Values from experiment

- AlO2 (Pnma, Z = 4, diffraction): volume of the unit cell (experimental) 118.5 Å³
- MoC (fcc, Fm-3m, 8 atoms per cell): volume of the unit cell (experimental) 78.46 Å³
- CuPS3 (P42/mnm, 20 atoms per cell, X-ray diffraction): volume of the unit cell (experimental) 416.3 Å³
- Zn(GaO2)2 (Fd-3m, 56 atoms per cell, Rietveld refinement of powder diffraction): volume of the unit cell (experimental) 579.6 Å³